Computed values

Compound; Symmetry; Case; Functional; Result; experimental value
LiF; Fm-3m; at 20 GPa; PBEsol; "shear modulus (Hill average) 90.38 GPa; Young's modulus (Hill average) 226.5 GPa; elastic constant C11 300.2 GPa; elastic constant C12 79.03 GPa; elastic constant C44 78.95 GPa"; "LiF (Fm-3m) at ambient pressure: Young's modulus = 110 GPa, C44 = 63.5 GPa (293 K); LiF (NaCl type, Fm-3m) at ambient pressure: C12 = 47.67 GPa (single crystal, 298 K, adiabatic); LiF (cubic, Fm-3m) at ambient pressure: shear modulus = 48 GPa (polycrystal, 293 K); LiF (rocksalt, Fm-3m) at ambient pressure: C11 = 112 GPa"
cubic Li3Bi; Fm-3m, no. 225; -; HSE06; volume 18.6 Å³ per atom; -
antifluorite Li2Se; -; -; PBEsol; "shear modulus (Hill average) 26.86 GPa; Young's modulus (Hill average) 64.30 GPa; elastic constant C11 68.33 GPa; elastic constant C12 18.88 GPa; elastic constant C44 28.39 GPa; Poisson's ratio (Hill average) 0.197"; -
rocksalt ZrC; -; ε_biax = +3% in the (001) plane; PET-OMAD-S (machine-learned potential); volume 13.3 Å³ per atom; unstrained ZrC (Fm-3m): volume = 12.98 Å³/atom (298 K, diffraction)
CsLi2Bi; Pmmn, no. 59; -; r²SCAN+rVV10; "density 4.48 g/cm³; energy above competing phases -21 meV/atom; cohesive energy 2.26 eV/atom"; -
KO3Br; R3m, no. 160; ε_biax = +2.4% in the (0001) plane; vdW-DF-cx; volume 16.9 Å³ per atom; unstrained KO3Br (R3m): volume = 16.95 Å³/atom (diffraction)
K2NiF5; P2_12_12_1, no. 19; -; r²SCAN+U; "shear modulus 23 GPa; Young's modulus 57 GPa"; -
NaCa3Ag2O6; Cm, no. 8; -; r²SCAN+rVV10; volume 13.3 Å³ per atom; -
wurtzite ZnO; P63mc; -2.4% biaxial strain in the (0001) plane, other dimensions held; HSE06@PBE; calculated band gap 2.67 eV; unstrained ZnO (P63mc): band gap = 3.4 eV (298 K)
TiTc; Pm-3m; -; LDA; volume 14.1 Å³ per atom; volume = 15.04 Å³/atom (diffraction)
KYS2; R-3m, no. 166; -; r2SCAN; energy of formation -2.19 eV per atom; -
Ac4As3Br; Pm-3m, no. 221; -; r²SCAN+rVV10; energy of formation -1.73 eV per atom; -